{"compound": "trigonal CMo2", "space_group": "P-3m1", "experiment": "density = 9.06 g/cm³ (CMo2 type, hexagonal, x-ray); CMo2 (Pbcn): shear modulus = 139 GPa (ultrasonic pulse-echo), Poisson's ratio = 0.264 (ultrasonic pulse-echo), bulk modulus = 307 GPa (by high-pressure x-ray diffraction); CMo2 (phase not stated): Young's modulus = 540 GPa", "method": "r²SCAN", "shear modulus [GPa]": 151, "Young's modulus [GPa]": 385, "Poisson ratio": 0.27, "density [g/cm³]": 9.04, "hydrostatic bulk modulus [GPa]": 283, "universal anisotropy index": 0.17}
{"compound": "film of cubic Rb2TeCl6(100) on hexagonal CdSe(11-20), fit 2", "method": "r²SCAN+rVV10 with HSE06 band edges", "valence offset (film less substrate) [eV]": -0.879, "conduction offset (film less substrate) [eV]": 0.739}
{"compound": "monoclinic C5Ti5W", "space_group": "C2/m", "method": "r²SCAN", "mean Bader basin volume (Ti) [Å³]": 9.7, "mean Bader basin volume (W) [Å³]": 11.3, "mean Bader basin volume (C) [Å³]": 12.3}
{"compound": "orthorhombic Sb2Sc3Te", "space_group": "Immm", "method": "r²SCAN+rVV10", "electrons per atom (filled shells, Sc 3d)": 1.9, "band centre from the Fermi level (filled shells, Sc 3d) [eV]": -2.79, "electrons per atom (filled shells, Sb 5s)": 1.6, "band centre from the Fermi level (filled shells, Sb 5s) [eV]": -9.96, "electrons per atom (filled shells, Sb 5p)": 4.0, "band centre from the Fermi level (filled shells, Sb 5p) [eV]": -3.05}
{"compound": "FeNi3", "space_group": "I4/mmm", "method": "GGA-PBEsol", "bulk modulus [GPa]": 224}
{"compound": "monoclinic Br6K2Ta", "space_group": "P21/c", "method": "r²SCAN+rVV10", "quadrupole coupling size (Ta) [MHz]": 1732, "highest NQR line (Ta) [MHz]": 345}
{"compound": "triclinic SSe5Sr2", "space_group": "P1", "method": "r²SCAN", "volume [Å³/atom]": 28.6}
{"compound": "orthorhombic CdSc4Sn4Zn3", "space_group": "Imm2", "method": "PET-MAD-S 1.6 (machine-learned potential)", "remark": "doubtful: the cell and its end members may not have kept one structure", "energy of mixing from ScZnSn and ScCdSn in the P63/mmc structure [meV/atom]": 11.14}
{"compound": "orthorhombic CoLaSi2", "space_group": "Cmcm", "method": "HLE17", "magnetic moment [μB/atom]": 0.15}
{"compound": "SeS", "space_group": "P1", "system": "(001) surface, ending in half a plane of Se over S, Se and Se, from the bulk band edges", "method": "HSE", "surface electron affinity [eV]": 3.36}
{"compound": "Nb2MoO7", "space_group": "P1", "method": "r²SCAN+rVV10", "density [g/cm³]": 5.59, "energy above competing phases [meV/atom]": 53, "cohesive energy [eV/atom]": 6.60, "states at Fermi level [per eV per atom]": 0.09}
{"compound": "monoclinic AgBaF6Mg", "space_group": "C2/m", "method": "HSE", "calculated least direct gap [eV]": 3.10}
{"compound": "berndtite (S2Sn)", "space_group": "P-3m1", "system": "under biaxial strain of -0.8% in the (10-10) plane", "experiment": "unstrained S2Sn (P-3m1): highest zone-centre phonon = 339 cm⁻¹ (single crystal, room-temperature far-infrared reflectivity)", "method": "r²SCAN+D3(BJ)", "remark": "without LO-TO splitting", "highest zone-center phonon [cm-1]": 347}
{"compound": "wurtzite InN", "space_group": "P63mc", "system": "vanadium-for-In substitution, chemical potential limit: equilibrium with host decomposition phases", "method": "r²SCAN with HSE06 band edges", "remark": "further charges may be stable; Its formation energy is below zero at every Fermi level, so either the crystal takes up this defect in bulk, or a competing phase that would limit it isn't listed", "formation energy with Fermi level at valence band top (charge +2) [eV]": -1.96, "formation energy with Fermi level at valence band top (charge +1) [eV]": -1.30}
{"compound": "C17H14O6S", "space_group": "P-1", "method": "r²SCAN+rVV10 shifted to the HSE06 gap", "refractive index at 589 nm (at 44° from a)": 1.60, "refractive index at 589 nm (at 43° from c)": 1.90, "refractive index at 589 nm (at 6° from b)": 2.04}
{"compound": "orthorhombic CuO3Y", "space_group": "Pbcm", "method": "HSE", "calculated smallest direct gap [eV]": 2.782}
{"compound": "monoclinic La2O6TiV", "space_group": "P21/c", "system": "300 K", "method": "r²SCAN+U", "median free path (heat carriers) [nm]": 67, "median speed (heat carriers) [km/s]": 3.2, "median lifetime (heat carriers) [ps]": 21}
{"compound": "tetragonal Ag2Au4Ca", "space_group": "I4/mmm", "method": "HSE", "density of states within about 0.2 eV of the Fermi level [states/eV per atom]": 0.263}
{"compound": "BeZnGe2As4", "space_group": "I-4", "method": "HSE", "calculated band gap [eV]": 1.29}
{"compound": "rhombohedral Ac3NpRb3Se8", "space_group": "R-3m", "method": "r²SCAN+rVV10 shifted to the HSE06 gap", "calculated onset above band gap [eV]": 0.16, "onset of direct absorption at 10 per μm [eV]": 4.01, "direct absorption at 589 nm [per μm]": 0.00, "efficiency of an ideal solar cell 0.5 μm thick by direct absorption [%]": 6.7}
{"compound": "tetragonal Nb5Ru", "space_group": "P4/mmm", "system": "(110) surface, thickness t = 9.1 Å", "method": "vdW-DF2", "remark": "doubtful: it includes the strain energy of another functional's geometry", "surface energy [J/m2]": 1.91}
{"compound": "monoclinic LiNa3O6Ti2", "space_group": "C2/m", "method": "r²SCAN", "electron density of states mass [m_e]": 3.5, "effective density of conduction states at 300 K [per cm³]": 1.6e+20, "distance to the next conduction band [eV]": 0.06, "hole mass [m_e]": 2.2, "hole density of states mass [m_e]": 4.6, "effective density of valence states at 300 K [per cm³]": 2.4e+20}
{"compound": "orthorhombic CoNi4PdPt3", "space_group": "Fmm2", "method": "r²SCAN", "calculated band gap [eV]": 0.00}
{"compound": "orthorhombic EuGe4Ni2Y", "space_group": "Amm2", "method": "r²SCAN", "states at the Fermi level [per eV per atom]": 0.53}
{"compound": "trigonal Cd2Se2TeZn", "space_group": "P3m1", "method": "LDA", "calculated smallest direct gap [eV]": 0.443}
{"compound": "tetragonal Ag4AuSb2Sn", "space_group": "P-4m2", "method": "rMS-RPBEl", "formation energy [eV/atom]": 0.02}
{"compound": "Zn2FeV3O11", "space_group": "P-1", "method": "HSE", "calculated least direct gap [eV]": 3.66, "density [g/cm³]": 4.13, "energy above competing phases [meV/atom]": 16}
{"compound": "orthorhombic AsGeS", "space_group": "Pnna", "system": "S vacancy, under the most favorable growth conditions for the defect", "method": "r²SCAN+rVV10 with HSE06 band edges", "remark": "further charges may be stable", "formation energy with Fermi level in mid gap [eV]": 1.30}
{"compound": "tetragonal Li2NbO4Tl", "space_group": "I-42m", "method": "GGA-PBEsol", "remark": "without LO-TO splitting", "highest zone-center phonon [cm-1]": 791}
{"compound": "tetragonal AuBr6Cs2Mn", "space_group": "I4/mmm", "method": "r²SCAN+U+rVV10 shifted to the HSE06 gap", "calculated onset above band gap [eV]": 0.14, "onset of direct absorption at 10 per μm [eV]": 1.37, "direct absorption at 589 nm [per μm]": 19, "efficiency of an ideal solar cell 0.5 μm thick by direct absorption [%]": 25.4}
{"compound": "orthorhombic BCaMnO4", "space_group": "Pnma", "method": "HSE", "sizes of the largest moments within atomic spheres (Mn) [μB]": 3.29}
{"compound": "Fm-3m Cu(110) on Fm-3m SrS(100), fit 2", "method": "r²SCAN+rVV10", "shortest distance across [Å]": 2.41, "interface dipole [eV]": 2.05}